- NiSi (nickel monosilicide) (Pmmn): r2SCAN lattice parameter a 2.948 Å, b-axis lattice constant 3.284 Å, lattice parameter c 4.671 Å [experiment: a = 3.021 Å (synchrotron powder XRD, on the paper's own axes)]
- BeNa$_2$GeS$_4$ (I-4): r2SCAN m* of holes parallel to the (001) plane 1.2 m₀, hole effective mass along the c axis 0.51 m₀